When CoVO4 (C2/m) is calculated with hybrid DFT (HSE06), the calculated electronic band gap is 3.27 eV.
We ran DFT (r2SCAN) on CaAgSn2 (I4/mmm) and found that its calculated electronic band gap is 0.00 eV.
We ran HSEsol on NiBi2 (C2/m) (P = 1 GPa) and found that its calculated electronic band gap is 0.00 eV.
We ran hybrid DFT (HSE06) on SiO2 (Pnnm) and found that its calculated electronic band gap is 7.45 eV. When SiO2 (quartz, P3121) is measured, the band gap is 9.0 eV (approximate).
We ran hybrid DFT (HSE06) on SrNi2V2O8 (I41cd) and found that its calculated electronic band gap is 4.31 eV.
When Rb2RhU3O12 (R-3m) is calculated with hybrid DFT (HSE06), the calculated electronic band gap is 1.58 eV.
We ran DFT (r2SCAN) on ordered Mg0.5Zn0.5O (P-6m2) ([1-100] axis strained uniaxially by +1.6%) (remark: doubtful: two programs disagree under PBEsol) and found that its calculated electronic band gap is 1.75 eV. As measured, Mg0.5Zn0.5O (alloy) has a band gap of 4.5 eV (film).
We ran hybrid DFT (HSE06) on MoPtCo (P21/m) and found that its calculated electronic band gap is 0.00 eV.
We ran hybrid DFT (HSE06) on InAsO4 (I41/amd) and found that its calculated electronic band gap is 3.86 eV.
When LaWN3 (R3c) is calculated with GW (G0W0 from r²SCAN), the calculated electronic band gap is 1.95 eV. In experiments on it, the band gap is 1.2 eV (powder).
When Fe2Co3Sn (P-3m1) is calculated with HSEsol, the calculated electronic band gap is 0.00 eV.
When Sc3Zn4Si2 (P-62m) is calculated with r²SCAN+SOC, the calculated electronic band gap is 0.00 eV.